Electron affinity
- rubidium: 47 kJ/mol
- strontium: 5.0 kJ/mol
- yttrium: 30 kJ/mol
- zirconium: 42 kJ/mol